DFT results

Task: estimate the GGA-PBEsol result for ScAsTe in P4/nmm.
Answer: bulk resistivity at room temperature 30.4 μΩ·cm

Task: estimate the r2SCAN+rVV10 result for Au3CsS2 in P-3m1.
Answer: theoretical density 7.84 g/cm^3, signed distance to the hull of all other phases (positive above) -30 meV atom⁻¹ and atomisation energy per atom 3.58 eV atom⁻¹

Q: What does GGA-PBE give for dhcp Au?
A: The cell volume per atom is 18.0 A^3/atom.
Measurements on Au (Fm-3m) find a volume of 16.88 Å³/atom (293 K, diffraction).

Task: estimate the HSE06@PBE result for GaAlN2 in R3m (+0.5% uniaxial strain along [1-100]).
Answer: calculated band gap Eg 3.97 eV

Q: What does GGA-PBEsol give for cubic GeS in Fm-3m?
A: The calculated band gap Eg is 0.00 eV.
In the lab, GeS (Pnma) shows a band gap of 1.77 eV (298 K).

Task: estimate the PET-OMAD-S (machine-learned potential) result for Cd3ZnS4 in P-4m2.
Answer: cell volume per atom 23.3 A^3/atom

Task: estimate the r²SCAN result for Ru4YCaSi4 in P4/mmm.
Answer: theoretical density 6.41 g/cm^3, signed distance to the hull of all other phases (positive above) 8 meV atom⁻¹, atomisation energy per atom 5.88 eV atom⁻¹ and density of states at the Fermi energy 0.49 per eV per atom

Task: estimate the r²SCAN result for Li2PdGe in F-43m.
Answer: heat of formation -0.55 eV atom⁻¹